When TiC (Fm-3m) is measured, the volume is 10.13 Å³/atom (diffraction). Within MACE-MPA-0 (machine-learned potential), rock-salt titanium carbide is found to have a cell volume per atom of 10.2 Å^3/atom.